Simulation summary

* CaMg14Hf (space group P4/mmm): r2SCAN meta-GGA colour CIELAB (L*) 90, colour CIELAB (a*) 1, colour CIELAB (b*) -1, colour CIELAB (C*) 1
* δ-NaAsSe2: DFT (PBE) volume 28 Å³ per atom; vs measured: volume = 26.13 Å³/atom (diffraction)
* tetragonal FeNi (001) on top of cubic MgS (100): r2SCAN+rVV10 shortest distance across 2.55 Å, interface dipole 1.93 eV
* PdFe2 (space group Fd-3m): PET-OMat-S (machine-learned potential) shear modulus (Hill average) 70.64 GPa, Young's modulus (Hill average) 182.5 GPa, elastic constant C11 216.8 GPa, elastic constant C12 110.6 GPa, elastic constant C44 85.50 GPa, Poisson's ratio (Hill average) 0.292
* ZrCoRhSi2 (space group I-4m2): r2SCAN meta-GGA nearest neighbours (Co–Si) 2.31 Å, nearest neighbours (Rh–Si) 2.31 Å, nearest neighbours (Zr–Si) 2.94 Å
* NiBSe3 (space group C2/m): r2SCAN+rVV10 electrons per atom (filled shells, Ni 3d) 8.6, band centre from the valence band top (filled shells, Ni 3d) -2.87 eV, electrons per atom (filled shells, B 2p) 2.4, electrons per atom (filled shells, Se 4p) 4.2, band centre from the valence band top (filled shells, Se 4p) -3.46 eV
* Au3AgCsRbP2 (space group Cm): DFT (PBEsol) computed band gap 0.8 eV
* ZnCa2Si (space group Amm2): r2SCAN meta-GGA elastic constant (C11) 119 GPa, elastic constant (C12) 14.8 GPa, elastic constant (C13) 24.7 GPa, elastic constant (C22) 83.8 GPa, elastic constant (C23) 26.0 GPa, elastic constant (C33) 73.9 GPa
* Al2NbTa3Mo2C6 (space group Pm): DFT (PBEsol) density of states within about 0.4 eV of the Fermi level 0.365 states/eV per atom, energy of mixing from MoNb2AlC3 and MoTa2AlC3 in the R3m structure -4.903 meV/atom
* Cs2NbVS4 (space group P-6m2): r2SCAN meta-GGA formation energy -1.2 eV per atom
* Sc2TeS2 (space group Immm): G0W0 with spin-orbit coupling computed band gap 1.9 eV
* Ni3Mn (space group Pmmm): r2SCAN meta-GGA states at the Fermi level 0.68 per eV per atom